trigonal Cs<sub>3</sub>As<sub>2</sub>Cl<sub>9</sub> in P-3m1, no. 164 was studied in LDA, where its calculated max. energy gap near E<sub>F</sub> equals 2.559 eV and its calculated HOMO-LUMO energy gap ΔE<sub>HL</sub> equals 2.559 eV.
Substitutional cobalt on the magnesium site (6-fold site) in orthorhombic magnesium orthosilicate in Cmc2<sub>1</sub>, no. 36 (12.5% Co-doped) was studied in PBE0, where its calculated max. energy gap near E<sub>F</sub> equals 5.415 eV, its calculated HOMO-LUMO energy gap ΔE<sub>HL</sub> equals 5.415 eV, its total magnetic moment per cell equals 3 μ_B and its highest spin moment of any atom equals 2.687 μ_B. When undoped Mg2SiO4 (Pnma) is measured, the optical gap is 8.4 eV (optical absorption and reflectivity).
Within r2SCAN, O substituting for S in Ag2In2SSe3 in C2 (1 in 4) is found to have a calculated max. energy gap near E<sub>F</sub> of 0.425 eV and a calculated HOMO-LUMO energy gap ΔE<sub>HL</sub> of 0.425 eV.
Substitutional calcium on the hafnium site in ferroelectric orthorhombic hafnium oxide (site fraction 1/8) was studied in HSE06, where its calculated max. energy gap near E<sub>F</sub> equals 3.811 eV, its calculated HOMO-LUMO energy gap ΔE<sub>HL</sub> equals 1.694 eV, its total magnetic moment per cell equals 2 μ_B and its highest spin moment of any atom equals 0.580 μ_B. Measurements on undoped HfO2 (phase not stated) find a band gap of 5.65 eV (indirect).
Within HSE06, rhombohedral Pb<sub>3</sub>SnO<sub>6</sub> in R-3, no. 148 is found to have a calculated max. energy gap near E<sub>F</sub> of 1.678 eV and a calculated HOMO-LUMO energy gap ΔE<sub>HL</sub> of 1.678 eV.
Within HSE06, a neutral cadmium self-interstitial in trigonal Mg<sub>3</sub>Cd<sub>3</sub>STe<sub>5</sub> in P3m1, no. 156 (calculated in a cell of 48 atoms) is found to have a calculated max. energy gap near E<sub>F</sub> of 0.896 eV and a calculated HOMO-LUMO energy gap ΔE<sub>HL</sub> of 0.896 eV.
Within PBEsol, a neutral oxygen vacancy (site 3 of 3) in orthorhombic Ca<sub>3</sub>MgO<sub>4</sub> in Pmmm, no. 47 (calculated in a cell of 32 atoms) is found to have a calculated max. energy gap near E<sub>F</sub> of 2.216 eV and a calculated HOMO-LUMO energy gap ΔE<sub>HL</sub> of 1.222 eV.
Within HSE12, titanium dioxide-II is found to have a calculated max. energy gap near E<sub>F</sub> of 4.680 eV and a calculated HOMO-LUMO energy gap ΔE<sub>HL</sub> of 4.680 eV. Experimentally, TiO2 (Pbcn) has a band gap of 3.18 eV (powder, nanostructure, valence-loss EELS and UV-VIS diffuse reflectance).